DFT results

B₄Mn₂Nb in Immm was studied in r2SCAN, where its unscreened Drude plasma frequency ħω_p equals 3.96 eV, its minimum unscreened ħω_p over polarizations equals 3.74 eV, its energy of the lowest plasmon mode equals 23.84 eV, its solar-weighted absorptance of an optically thick sample equals 44 %, its T_lum (film thickness 10 nm) equals 21 % and its bandwidth of hyperbolic dispersion equals 0.00 eV.
A (101̄1)-oriented surface of F₆MgSnZn in P312 (F-terminated, with F and Mg beneath, from the bulk band edges) was studied in HSE06, where its surface electron affinity (EA) equals 2.5 eV.
Within r2SCAN, LaN₂OTa in Fmmm is found to have an effective mass of electrons of 0.38 m_0.
Within r²SCAN+U+rVV10, F₂TlV in R3̄m is found to have an interband contribution to ε2 at 3 eV of 1.8 and an interband contribution to ε2 at 5 eV of 1.0.
Cl₂H₄O₂V in C2/m was studied in PBEsol+SOC (remark: not the ground state), where its maximum spin magnetic moment on a single atom equals 2.604 μB and its magnitude of the largest atomic orbital magnetic moment equals 0.035 μB.
Within r2SCAN, Ga₁₂O₁₇S in Cm is found to have an enthalpy of formation of -2.0 eV atom⁻¹.
GaMnZr₂ in P4/mmm was studied in r2SCAN, where its reflectance at 450 nm equals 48 %, its reflectance at 550 nm equals 54 %, its reflectance at 633 nm equals 58 % and its reflectance at 650 nm equals 59 %.
Cl₆CuHK₂ in P2₁/c was studied in r²SCAN+rVV10, where its Vzz at the K nucleus equals 1.10 ×10²¹ V/m², its K quadrupolar asymmetry parameter ηQ equals 0.44, its magnitude of the K quadrupole coupling constant equals 1.61 MHz, its highest NQR transition frequency for K equals 0.831 MHz, its Vzz at the Cu nucleus equals -11.6 ×10²¹ V/m² and its Cu quadrupolar asymmetry parameter ηQ equals 0.05.
AsGe₂Hg₂P₃ in C2 was studied in Boltzmann equation in r²SCAN (remark: without scattering by electrons), where its lattice thermal conductivity anisotropy ratio κ_max/κ_min at 300 K (BTE, r2SCAN) equals 1.11, its lowest directional κL at 300 K (r2SCAN, phonon BTE) equals 1.85 W m⁻¹ K⁻¹ and its mean κ_lat at T = 300 K obtained by solving the phonon Boltzmann equation with r2SCAN force constants equals 1.96 W m⁻¹ K⁻¹.
Within r²SCAN+rVV10 with HSE06 band edges, interstitial H in Hg4BeSe5 in I-4 (in the growth that favours it most) is found to have a formation energy with the Fermi level at midgap of 0.97 eV.
bismuth diselenide (BiSe₂) in P1̄ was studied in PBEsol+D3(BJ) (remark: doubtful: it includes the strain energy of another functional's geometry), where its enthalpy of formation equals -0.2 eV atom⁻¹.
ScZrPd3 in C2/m was studied in r2SCAN, where its real part of the dielectric function at 633 nm equals 2.2 and its absorptive part ε2 of the complex permittivity for 633 nm light equals 14.
Within HSE06, a scandium atom occupying a hafnium lattice site (Sc_Hf) in OII-hafnium dioxide is found to have a transition level ε(+1/−1) measured from the VBM of 0.84 eV and a transition level ε(+1/−1) measured down from the CBM of 4.14 eV.
Within r2SCAN, the (10-10) surface of 6H-ZnS in P63mc (ending in half a plane of ZnS over ZnS, from the bulk band edges) is found to have a surface electron affinity (EA) of 3.7 eV. In experiments on ZnS (phase not stated), the surface electron affinity is 3.9 eV (300 K).
Conduction electrons in chalcopyrite CaGeN₂ was studied in HSE06 with spin–orbit coupling, where its Seebeck coefficient (1e+18 cm⁻³ doping, 900 K) equals -486 μV/K, its Seebeck coefficient (1e+19 cm⁻³ doping, 900 K) equals -291 μV/K and its Seebeck coefficient (1e+20 cm⁻³ doping, 900 K) equals -120 μV/K.
Within r2SCAN, BaRh₃Zn₂ in P6/mmm is found to have a shear modulus of 50.2 GPa, a Young's modulus of 132 GPa, a Poisson's coefficient ν of 0.31, a mass per unit volume of 8.84 g cm⁻³, a bulk modulus B of 118 GPa and an elastic anisotropy (universal index) of 0.08.
Within HSE06, a (110)-oriented surface of AgAuMg₂ in Fm3̄m (film 13.9 angstroms in thickness) is found to have a computed E_gap of 0.0 eV.
Within r2SCAN, AsSc₂Se in P4/mmm (spin-orbit: if heavy) is found to have a r2SCAN electron-phonon resistivity at 300 K in the lowest-resistivity direction, including any SOC correction of 18.74 μΩ·cm, a resistivity anisotropy ρ_max/ρ_min (r2SCAN, with any spin-orbit correction) of 1.13, a phonon contribution to the resistivity at 77 K from Ziman's formula with the r2SCAN functional and any spin-orbit coupling (SOC) correction of 2.51 μΩ·cm, a phonon-limited TCR at 300 K (r2SCAN, including any SOC correction) of 0.373 % per K, a Drude relaxation time at 300 K (r2SCAN, with any spin-orbit correction) of 11.1 fs and an unscreened plasma frequency (r2SCAN, spin-orbit corrected where applicable) of 4.67 eV.
Within r2SCAN, AgSr₄ in Pm3̄m is found to have an absorptive part ε2 of the interband dielectric function averaged from 800 to 2500 nm of 23.
Within r²SCAN+rVV10, a Nb₂O₅(001)/hexagonal MoTe₂(0001) stack is found to have an ideal work of separation of 0.254 J m⁻², a minimum interfacial distance of 3.14 Å and an interface dipole of 0.188 eV.
BiInPt₂Ti₂ in I4̄2d was studied in HSE06, where its computed E_gap equals 1.2 eV.
Heusler Co₂FeGa was studied in r2SCAN, where its mean atomic volume equals 11 Å³ per atom. Measurements on it find a volume of 11.80 Å³/atom (diffraction).
Ag₂HgSe₄Si in I4̄2m was studied in r²SCAN+rVV10, where its rate of change of the top mode's frequency with pressure equals 7.9 cm-1/GPa, its −d ln ω_max/d ln V equals 1.11, its minimum of −∂ln ωi/∂ln V over modes with ωi ≥ 50 cm-1 equals 0.3 and its bulk modulus equals 58 GPa.
inverse Heusler CoMn₂Si was studied in r2SCAN, where its reflectance at 450 nm equals 56 %, its reflectance at 550 nm equals 50 %, its reflectance at 633 nm equals 49 % and its reflectance at 650 nm equals 49 %.